DFT results

Compound; Space group; Case; Theory; Remark; Result; lab value
NaCu2Sb2; I4/mmm, tetragonal; -; r2SCAN+rVV10; -; "density 6.24 g/cc; decomposition energy ΔEd (compound minus competing phases) 44 meV per atom; cohesive energy per atom 3.13 eV per atom; DOS at EF 0.22 per eV per atom"; -
Rb2PtF6; P-3m1, trigonal; +2.25% shear strain between [11-20] and [1-100]; GGA-PBE; -; static dielectric constant ε0 7.5; -
Mn2VO4; C2/c, monoclinic; -; r2SCAN+U; -; "density 4.78 g/cc; decomposition energy ΔEd (compound minus competing phases) 5 meV per atom"; -
tetragonal Fe2As; -; -; GGA-PBE; -; "density 8.06 g/cc; decomposition energy ΔEd (compound minus competing phases) 82 meV per atom; cohesive energy per atom 4.33 eV per atom; DOS at EF 1.02 per eV per atom"; -
Cu2Bi2AsNCl2; R3m; at 1.5 GPa; r2SCAN meta-GGA; -; calculated band-gap energy 0.00 eV; -
CsYbI3; Pnma, orthorhombic; -; r2SCAN+rVV10; -; cell volume per atom 44.1 A^3/atom; -
AgAl; P213, cubic; on the lattice of PdAl; GGA-PBE; -; density of electronic states g(E) within roughly 0.2 eV on either side of the Fermi level 0.238 states/eV per atom; -
CoIrIn2; Fm-3m, cubic; -; GGA-PBEsol; -; cell volume per atom 15.8 A^3/atom; -
Li2TiGeO5; Pmn21, orthorhombic; -; r2SCAN meta-GGA; -; net magnetic moment μ 0.00 μB per atom; -
Mn2Fe2O5; C2/m; transition: Curie; PBE force theorem; -; Curie–Weiss temperature from the magnetic force theorem -1761 K; -
RePdAl2; Fm-3m, cubic; -; r2SCAN meta-GGA; -; cell volume per atom 13.9 A^3/atom; -
Ag3BO3-II; R-3c, rhombohedral; -; r2SCAN meta-GGA; -; "density 6.25 g/cc; cohesive energy per atom 4.32 eV per atom"; -
RbRuO4; Pnma, orthorhombic; -; r2SCAN meta-GGA; the magnetic order is undecided; "largest site-resolved magnetic moment 0.37 μB; spontaneous magnetization 0.00 T; energy gain of the FM state over the most stable alternative spin configuration -1 meV per magnetic atom"; -
Nb5SiSb2; I4/mcm, tetragonal; -; r2SCAN meta-GGA; -; "density 8.49 g/cc; decomposition energy ΔEd (compound minus competing phases) 51 meV per atom; cohesive energy per atom 5.69 eV per atom; DOS at EF 0.54 per eV per atom"; -
cubic KTaO3; -; -3.6% biaxial strain in the (001) plane; GGA-PBEsol; -; electron band mass 0.37 m_0; KTaO3 (Pm-3m): electron mass 0.5 m_e (density-of-states, degenerate n-type, Schottky barrier tunnelling)
RbScSn2O6; C2/m; -; r2SCAN meta-GGA; -; net magnetic moment μ 0.00 μB per atom; -
Co5H; I4/m, tetragonal; transition: Curie; PBE force theorem; -; "Curie–Weiss temperature from the magnetic force theorem 1417 K; energy width of the spin-wave dispersion within the force-theorem approach 686 meV; spin-wave stiffness D from the magnetic force theorem 627 meV Å²"; -
Ba3SnO3Te; P63mc; -; an independent-particle absorption spectrum (r2SCAN, shifted to HSE06's gap); -; "birefringence at 589 nm 0.002; refractive index at a wavelength of 589 nm 2.34; calculated blueshift of the optical absorption onset from the electronic band gap 0.40 eV"; -
Zr4HfO10; R-3m, rhombohedral; -1% biaxial strain in the (0001) plane; GGA-PBEsol; -; electron band mass 0.82 m_0; -
PtTe; P63/mmc, hexagonal; -; r2SCAN+rVV10; -; calculated band-gap energy 0.00 eV; PtTe (R-3m): band gap 0 eV (a metal, no gap)
NaNO2; Pmmn, orthorhombic; -; r2SCAN meta-GGA; -; cell volume per atom 13.2 A^3/atom; NaNO2 (Imm2): volume 13.92 Å³/atom (diffraction)
AuTlPo; Pmma, orthorhombic; -; r2SCAN+rVV10; -; cell volume per atom 30.9 A^3/atom; -
HgZnSe2; R3m, rhombohedral; -; GGA-PBEsol; -; bulk modulus 56 GPa; -
Sr3Sc2O5I2; Cmmm; -; r2SCAN+rVV10; -; cell volume per atom 20.4 A^3/atom; -
marcasite-type FeSe2; -; +1.2% biaxial strain in the (100) plane; GGA-PBEsol; without LO-TO splitting; highest phonon wavenumber at q = 0 (without LO–TO splitting) 318 1/cm; -
Sn2GePb5; P3m1, trigonal; +1.5% uniaxial strain along [0001]; GGA-PBEsol; -; "unit-cell parameter a 4.680 Å; cell parameter along the c axis 31.41 Å; density 7.504 g/cc; average nearest-neighbour interatomic distance 2.851 Å; min. Ge–1NN distance 2.754 Å; distance from Ge to its farthest first-shell neighbor 2.821 Å"; -
MgHg2Se2S; Cmc21, orthorhombic; -; GGA-PBE; -; cell volume per atom 28.0 A^3/atom; -
Mo4S4SeTe3; Pm, monoclinic; +1% biaxial strain in the (001) plane; r2SCAN+D3(BJ); -; calculated band-gap energy 0.71 eV; -
ZrAl2; Fd-3m, cubic; -; r2SCAN meta-GGA; -; "density 4.57 g/cc; decomposition energy ΔEd (compound minus competing phases) -52 meV per atom; cohesive energy per atom 4.90 eV per atom; DOS at EF 0.21 per eV per atom"; ZrAl2 (P63/mmc): density 4.561 g/cm³ (X-ray density)
ZrBeSi; P63/mmc, hexagonal; -; PBEsol, at 300 K with vibrations; -; V(300 K) from PBEsol including phonons 14.37 A^3/atom; -
Ho2O3; C2/m, monoclinic; -; r2SCAN meta-GGA; -; E_f -3.92 eV per atom; Ho2O3 (C-type, Ia-3): formation enthalpy -1880.7 kJ/mol (298 K)
Cs2HgMnCl6; P4/mbm, tetragonal; -; r2SCAN meta-GGA; -; "largest site-resolved magnetic moment 4.39 μB; spontaneous magnetization 0.00 T; energy gain of the FM state over the most stable alternative spin configuration -38 meV per magnetic atom"; -